Researchers measured LaCu3Mn4O12 (cubic AA'3B4O12-type perovskite, Im-3, 40 atoms per cell) and found that its cell volume is 393 Å³. When V3Ga (A15, Pm-3n, 8 atoms per cell) is measured, the cell volume is 112 Å³. When Ti2Cd (I4/mmm, Z = 2, powder, X-ray diffraction) is measured, the cell volume is 110 Å³. Researchers measured H2SeO4 (P212121, Z = 4, diffraction) and found that its cell volume is 323 Å³. When RhSi (B20, P213, Z = 4) is measured, the cell volume is 102 Å³. Researchers measured Er (hcp, P63/mmc, 2 atoms per cell, X-ray diffraction) and found that its cell volume is 60 Å³. Researchers measured Ca2CO4 (Pnma, 28 atoms per cell, diffraction) and found that its cell volume is 258 Å³. When Mg2Yb (MgZn2 type, P63/mmc, 12 atoms per cell) is measured, the cell volume is 338 Å³. When TbPo (Fm-3m, Z = 4, diffraction) is measured, the cell volume is 245 Å³. Researchers measured CdS (P63mc, 4 atoms per cell, 300 K) and found that its cell volume is 100 Å³. When FeAl2O4 (spinel, Fd-3m, Z = 8) is measured, the cell volume is 539 Å³. Researchers measured NiFe2O4 (Fd-3m, Z = 8, x-ray analysis) and found that its cell volume is 580 Å³. Researchers measured Dy (hcp, P63/mmc, 2 atoms per cell, 293 K) and found that its cell volume is 63 Å³. When NbSe2 (P-6m2, Z = 4, diffraction) is measured, the cell volume is 259 Å³. Researchers measured TmFeO3 (Pnma, Z = 4, diffraction) and found that its cell volume is 222 Å³. Researchers measured Nb3NiS6 (P6322, Z = 2, diffraction) and found that its cell volume is 342 Å³.